Calculated properties

When gallium bismuthide (GaBi) (P-1, #2) is calculated with HSE06, the calculated Eg is 0.0 eV.
We ran r²SCAN on Pb5Cu(SeO3)4Cl4 (C2/c) and found that its minimum selenium–oxygen bond distance d_min is 1.68 Å, its minimum copper–oxygen bond distance d_min is 1.99 Å, its minimum lead–oxygen bond distance d_min is 2.46 Å, its minimum copper–chlorine bond distance d_min is 2.69 Å and its minimum lead–chlorine bond distance d_min is 2.93 Å.
We ran PBEsol+D3(BJ) on PbHgSTe (Pmm2, #25) (remark: doubtful: it includes the strain energy of another functional's geometry) and found that its formation energy is -0.1 eV/atom.
We ran r²SCAN on YHfRh (Imma, #74) and found that its interband imaginary permittivity ε″ at 3 eV is 14 and its interband imaginary permittivity ε″ at 5 eV is 8.4.
When sodium hexafluoroaluminate (Na3AlF6) (I4/mmm, #139) (at 10 GPa) is calculated with LDA, the electron effective mass m* is 0.59 mₑ.
When H_i in ordered Hf0.75Zr0.25O2 (P1, #1) is calculated with HSE06, the (−/+) charge transition level above the VBM is 3.97 eV and the (−/+) charge transition level below the CBM is 1.81 eV.
When SrCoGa5 (P4/mmm, #123) is calculated with r²SCAN, the magnitude of e²qQ/h at the Co site is 19.2 MHz and the highest Co NQR frequency is 4.11 MHz.
We ran r²SCAN on ScTaFe2 (Fm-3m, #225) and found that its N(EF) with SOC is 0.37 per eV per atom and its cohesion energy calculated with SO coupling is 5.18 eV/atom.
We ran r²SCAN on rubidium monofluorophosphate (Rb2PO3F) (Pnma, #62) and found that its rms vibrational amplitude of rubidium along a single axis at T = 0 K is 0.053 Å, its rms vibrational amplitude of phosphorus along a single axis at T = 0 K is 0.049 Å, its rms vibrational amplitude of oxygen along a single axis at T = 0 K is 0.077 Å and its rms vibrational amplitude of fluorine along a single axis at T = 0 K is 0.082 Å.
We ran r²SCAN on Sr_Hf in hafnium oxide (HfO2) (Pca21, #29) and found that its metastable acceptor ionization energy (−/0) is 0.29 eV and its metastable (2−/−) charge transition level above the VBM is 0.42 eV.
When Ba2Mo3As3 (P-6m2, #187) is calculated with r²SCAN, the L* value is 72, the CIELAB a* is 0.00, the yellowness (b*) is -2 and the chroma in the CIE L*a*b* colour space is 2.
When Ag3CuIn4Te8 (P-4) (at 300 K) is calculated with r2SCAN+rVV10, the phonon thermal conductivity along the a axis is 1.8 W/(m·K), the lattice thermal conductivity κl in the b direction is 1.8 W/(m·K) and the lattice thermal conductivity κl in the c direction is 1.5 W/(m·K).
We ran r2SCAN+rVV10 with HSE06 band edges on PbSe(100) on top of CuGaO2(01-12) and found that its valence band offset Ev(film) − Ev(substrate) is 1.03 eV and its conduction band offset Ec(film) − Ec(substrate) is -1.10 eV.
We ran r²SCAN on Zr6RuIn (R-3, #148) and found that its reflectance at 450 nm is 53 %, its reflectance at 550 nm is 57 %, its reflectance at 633 nm is 58 % and its reflectance at 650 nm is 58 %.
When Pt(110)/AlInP2(100) [zincblende (110)] is calculated with r2SCAN+rVV10, the d_min (film–substrate) is 2.28 Å and the dipole potential step across the interface is 0.448 eV.
We ran r²SCAN on Y2Ag3MgSe6 (C2/m, #12) and found that its calculated Eg is 0.0 eV.
When hexagonal Laves phase TaCr2 is calculated with AM05, the electronic density of states near the Fermi level (within about 0.4 eV) is 0.994 states/eV per atom.
When the (021) surface of Ga3N2O2F11 (C2/m) is calculated with r2SCAN+rVV10 (remark: may be polar), the surface energy is 0.6 J m⁻².
We ran isotropic Eliashberg theory in r2SCAN on Rh2PdIn3Ge4 (I4/mmm) and found that its isotropic Eliashberg Tc is 0.0 K.
When Ge on P's site in Ca5Al2P6 (Pbam) (site 4h at 0.01 0.41 0.5) is calculated with r2SCAN with HSE06 band edges, the number of unpaired electrons in the +1 charge state is 0.00, the number of unpaired electrons in the 0 charge state is 1 and the number of unpaired electrons in the -1 charge state is 0.00.
When ordered Zn0.5Cd0.5N6 (P1, #1) is calculated with GGA-PBEsol (remark: doubtful: the cell and its end members may not have kept one structure), the mixing energy relative to ZnN6 and CdN6 in the C2 structure is 1.920 meV atom⁻¹.
We ran r²SCAN on the (221) ScCo2Sb surface (Fm-3m, #225) and found that its surface energy is 1.8 J m⁻².
We ran r²SCAN on BaPd4Si4 (I4/m, #87) and found that its real part of the dielectric function at 633 nm is 17 and its dielectric loss factor ε″ at 633 nm wavelength is 18.
When Co2PaUO8 (I-4m2, #119) is calculated with r2SCAN+U, the effective density of states at the valence band edge at 300 K is 6.8e+19 cm^-3, the valence-band separation Ev1 − Ev2 within the VBM spin channel is 0.44 eV and the energy distance to the opposite-spin VBM is 0.19 eV.
We ran HSE06 on interstitial nickel in amorphous InGaZnO₄ (remark: this method failed its lab check; a learned potential made the glass; often metastable) and found that its standard deviation of the (+2/+1) trap level above EV among sites is 0.32 eV.
When CaZn2Al2Ge2 (P-6m2, #187) is calculated with phonons alone in r2SCAN, at 300 K, the electron λ_mfp (300 K, r2SCAN) is 24.7 nm.
We ran HSE06 on the S 2p3/2 level in ZnAlAsS (R3m, #160) and found that its EB measured from E_VBM is 161.27 eV.
We ran PET-MAD-S 1.6+D3(BJ) (machine-learned potential) on LiRhS2 (P-3m1, #164) (strained +4.5% in shear between [0001] and [1-100]) and found that its elastic strain energy is 3.392 meV atom⁻¹ and its shear stress is 1.573 GPa.
When Ag2PdO2 (Immm, #71) (temperature: 300 K) is calculated with r²SCAN, the 50% thermal conductivity accumulation frequency is 112 cm^-1 and the 90% thermal conductivity accumulation frequency is 254 cm^-1.
When C15 LuRh2 is calculated with PET-OMat (a learned potential that was trained on PBE), at its own relaxed structure and not DFT's, the formation energy is -0.8 eV/atom.
In the lab, BeTe (F-43m) shows a highest zone-centre phonon of 461 cm⁻¹ (film, Raman scattering). When beryllium telluride (BeTe) (P42/mnm, #136) (uniaxial [110] strain of +1%) is calculated with r2SCAN+D4 (remark: without LO-TO splitting), the ω_max(Γ) is 509 cm^-1.
When InPd2Ga (Cmcm) is calculated with GGA-PBEsol, the V/N is 16 Å^3/atom.